[DFT-PBEsol] monoclinic GeO2 in Cc: total (electronic + ionic) dielectric constant = 5.4 [experiment: GeO2 (P42/mnm): static permittivity 14.5 (single crystal, in the basal plane, infrared reflectance)]
[DFT-r2SCAN] LiInS2 in Pna21: Fröhlich binding energy for holes = 77 meV, electron polaron binding energy (Fröhlich model) = 38 meV
[DFT-r2SCAN] cubic InTaF6 in Fm-3m, (110)-oriented surface, top layer 2 F, then InTaF2: calculated surface gap = 3.61 eV
[r2SCAN+U] trigonal Ba3CoSb2O9 in P-3m1, at 300 K: lattice contribution to the thermal conductivity along a within one grain of size 100 nm = 3.4 W/m·K, κ_L ∥ b (within one 100 nm grain) = 3.4 W/m·K, lattice thermal conductivity along the c axis within a single 100 nm grain = 3.0 W/m·K
[DFT-r2SCAN] cubic Pd6Ag2P in Fm-3m: K_0 = 149 GPa
[DFT-r2SCAN] kappa-Co3AlC in Pm-3m: J_s = 0.65 T, DOS spin polarization at E_F = -5 %
[DFT-r2SCAN] TlSiF5 in Imm2: electric field gradient V_zz at Tl = -7.09 ×10²¹ V/m², η_Q(Tl) = 0.08, electric field gradient V_zz at Si = -0.86 ×10²¹ V/m², η_Q(Si) = 0.99
[B3LYP] hexagonal YCo3B2 in P6/mmm: E_f = -0.29 eV/atom
[r2SCAN+rVV10] triclinic PbVF7 in P-1: calculated band gap = 2.20 eV
[DFT-r2SCAN] tetragonal CaMgAgSn2 in I-4m2: Im ε_inter at ħω = 3 eV = 13, Im ε_inter at ħω = 5 eV = 5.4
[r2SCAN+rVV10] rhombohedral CsK2Au3P2 in R-3m: E_f = -0.58 eV/atom
[r2SCAN+rVV10] monoclinic Cs3ThBr7 in Cm: E_f = -2.02 eV/atom
[r2SCAN+rVV10] Ba3Bi4O12 in Im-3m: magnetic moment per atom = 0.00 Bohr magnetons per atom
[DFT-r2SCAN] CaMg2Ti2O7 in Cmc21, at 300 K: median phonon mean free path for heat conduction = 22 nm, median group velocity of heat-carrying phonons = 4.2 km s⁻¹, median τ of heat-carrying phonons = 4.4 ps
[DFT-r2SCAN] trigonal ordered BaAl1.5In0.5O4 in P3: E_f = -2.97 eV/atom
[DFT-r2SCAN] zinc blende CdTe in F-43m, +4.5% uniaxial strain along [110], other dimensions held: lowest Γ-point phonon frequency excluding acoustic modes (imaginary reported as negative) = 121.3 1/cm